Experimental results

When PrFeO3 (Pnma, Z = 4, diffraction) is measured, the unit cell volume is 238 Å³.
When Pb10(PO4)6Br2 (apatite, P63/m, 42 atoms per cell) is measured, the unit cell volume is 645 Å³.
Researchers measured Ti2Rh (MoSi2 type, I4/mmm, 6 atoms per cell, alloy with 30 at.% Rh) and found that its unit cell volume is 92 Å³.
Researchers measured Sr (fcc, Fm-3m, 4 atoms per cell, 298 K) and found that its unit cell volume is 225 Å³.
Researchers measured HoAl2Pd5 (I4/mmm, 16 atoms per cell, polycrystal, Guinier powder X-ray diffraction) and found that its unit cell volume is 247 Å³.
Researchers measured Ni3Ta (D022, I4/mmm, 8 atoms per cell) and found that its unit cell volume is 98 Å³.
Researchers measured B2W (P63/mmc, Z = 4, polycrystal, Guinier X-ray powder diffraction) and found that its unit cell volume is 107 Å³.
When ScBe13 (NaZn13 type, Fm-3c, 112 atoms per cell) is measured, the unit cell volume is 1020 Å³.
Researchers measured NpSO (P4/nmm, 6 atoms per cell, diffraction) and found that its unit cell volume is 97 Å³.
When CsK2AuO2 (Pnma, 24 atoms per cell, diffraction) is measured, the unit cell volume is 574 Å³.
Researchers measured SrPd2Ge2 (ThCr2Si2-type body-centered tetragonal, I4/mmm, Z = 2, X-ray powder diffraction) and found that its unit cell volume is 195 Å³.
When BaAl2 (Fd-3m, Z = 8) is measured, the unit cell volume is 659 Å³.
When KNi2Se2 (I4/mmm, Z = 2, diffraction) is measured, the unit cell volume is 205 Å³.
When N2H10MnC10Cl4 (C2/c, Z = 4, 173 K, diffraction) is measured, the unit cell volume is 1230 Å³.
Researchers measured NbN (NaCl type (B1), Fm-3m, Z = 4) and found that its unit cell volume is 86 Å³.
Researchers measured UIr2 (MgCu2 type, Fd-3m, 24 atoms per cell) and found that its unit cell volume is 421 Å³.